First-principles data

Ga$_2$AlVO$_6$ (space group C2/c) by r2SCAN+U (remark: without LO-TO splitting) → highest optical phonon frequency at Γ 777 cm⁻¹
Zr$_4$Ta$_4$CuAu$_3$ (space group I4mm) by DFT (r2SCAN) (remark: without LO-TO splitting) → highest optical phonon frequency at Γ 201 cm⁻¹
MgIr$_3$ (space group Imm2), -2.25% biaxial strain parallel to (001), zero out-of-plane strain by DFT (r2SCAN) (remark: without LO-TO splitting) → highest optical phonon frequency at Γ 379 cm⁻¹
CoPt$_2$Cu (space group Pmmm) by EAM (force field) (remark: without LO-TO splitting) → highest optical phonon frequency at Γ 243 cm⁻¹
Zr$_5$Tl (space group P$\bar{6}$2m) by PET-OMat-S (machine-learned potential) (remark: without LO-TO splitting) → highest optical phonon frequency at Γ 177 cm⁻¹
Zr$_2$ZnAl (space group I4/mmm) by PET-MAD-S 1.6 (machine-learned potential) (remark: without LO-TO splitting) → highest optical phonon frequency at Γ 326 cm⁻¹
tin triphosphide (space group R$\bar{3}$m) by DFT (r2SCAN) (remark: without LO-TO splitting) → highest optical phonon frequency at Γ 408 cm⁻¹
kotulskite (palladium monotelluride), +1.2% strain applied along the [1$\bar{1}$00] axis by DFT-PBEsol (remark: without LO-TO splitting) → highest optical phonon frequency at Γ 188 cm⁻¹
CaCu$_2$SnS$_4$ (space group I$\bar{4}$2m) by DFT (r2SCAN) (remark: without LO-TO splitting) → highest optical phonon frequency at Γ 356 cm⁻¹
europium dicarbide (space group I4/mmm), under biaxial strain of +3% in the (001) plane by DFT-PBEsol (remark: without LO-TO splitting) → highest optical phonon frequency at Γ 1748 cm⁻¹ [expt.: unstrained EuC2 (C2/c): highest zone-centre phonon 1837 cm⁻¹ (powder, Raman)]
Ca$_4$Mn$_3$Zn (space group Pmm2) by SevenNet-0 (machine-learned potential) (remark: doubtful: it relaxed to a cell whose proportions differ from the given one's by over 8%; without LO-TO splitting) → highest optical phonon frequency at Γ 178 cm⁻¹
Ta$_2$Ni$_3$Ir (space group R$\bar{3}$m) by SevenNet-l3i5 (machine-learned potential) (remark: without LO-TO splitting) → highest optical phonon frequency at Γ 372 cm⁻¹